First-principles data

| formula | space group | system | measured | functional | remark | result |
|---|---|---|---|---|---|---|
| C34H30N4O12 | P-1 | - | - | r2SCAN+rVV10 | - | electrons per atom (filled shells, C 2p) 2.6; band centre from the valence band top (filled shells, C 2p) -4.93 eV; electrons per atom (filled shells, H 1s) 0.6; band centre from the valence band top (filled shells, H 1s) -6.11 eV; electrons per atom (filled shells, O 2p) 4.8; band centre from the valence band top (filled shells, O 2p) -4.01 eV |
| RuCrO4 | Cmmm, no. 65 | - | - | r2SCAN+U | - | interband ε2 (3 eV) 3.7; interband ε2 (5 eV) 4.4 |
| UCu<sub>2</sub>Si<sub>2</sub> | I4/mmm | - | ordered moment 2 μB (for U, neutron powder diffraction) | PBEsol+SOC | - | density of states within about 0.4 eV of the Fermi level 1.236 states/eV per atom; largest spin moment on one atom 1.696 μB; largest orbital moment on one atom, in size 2.209 μB |
| HgZn<sub>4</sub>S<sub>3</sub>Se<sub>2</sub> | Imm2 | - | - | PET-MAD-S 1.6 (machine-learned potential) | - | volume 22.0 Å³/atom |
| K<sub>2</sub>NpI<sub>4</sub>Cl<sub>2</sub> | C2/m | - | - | r2SCAN+rVV10 | - | volume 38.2 Å³/atom |
| a-O<sub>0.6</sub>La<sub>0.4</sub> | - | F<sub>O</sub>, site-averaged, E<sub>F</sub> at the VBM, chemical potentials referenced to molecular F<sub>2</sub> and O<sub>2</sub> | - | HSE06 | this method failed its lab check; a learned potential made the glass; the carrier often lies away from the defect | formation energy (charge 0) 0.02 eV; formation energy (charge -1) 4.28 eV |
| IrF3 | C2/m | - | - | r2SCAN+rVV10 | - | computed least direct gap 2.30 eV; computed band gap with spin-orbit coupling 2.00 eV |
| NiPdSi<sub>2</sub> | P2<sub>1</sub>/m | - | - | r2SCAN | - | vibrational free energy (50 K) 43 meV/atom; vibrational free energy (100 K) 41 meV/atom; vibrational free energy (200 K) 28 meV/atom; vibrational free energy (298 K) 6 meV/atom; vibrational free energy (600 K) -104 meV/atom; vibrational free energy (1000 K) -308 meV/atom |
| Hf<sub>6</sub>CoAl<sub>2</sub> | P-62m | - | - | r2SCAN | - | interband ε2 (0.5 eV) 47; interband ε2 (0.75 eV) 33; interband ε2 (1 eV) 24; interband ε2 (1.25 eV) 24; interband ε2 (1.5 eV) 22; interband ε2 (2 eV) 18 |
| HfPoS | P3m1 | - | - | r2SCAN+rVV10 | - | field gradient Vzz (Hf) -1.45 ×10²¹ V/m²; field gradient's asymmetry (Hf) 0.00; quadrupole coupling size (Hf) 118 MHz; highest NQR line (Hf) 25.3 MHz; field gradient Vzz (Po) -17.0 ×10²¹ V/m²; field gradient's asymmetry (Po) 0.00 |
| InGaAl4N6 | Cm | - | - | PBEsol | - | lowest optical phonon at the zone centre (negative if imaginary) 111.0 cm⁻¹; mean electronic relative permittivity 5.256; long-wavelength refractive index (mean over directions) 2.293 |
| MgPt<sub>3</sub>B | C2 | - | - | r2SCAN | - | electrons per atom (filled shells, Pt 5d) 9.0; band centre from the Fermi level (filled shells, Pt 5d) -3.51 eV; electrons per atom (filled shells, B 2p) 2.7; band centre from the Fermi level (filled shells, B 2p) -5.09 eV |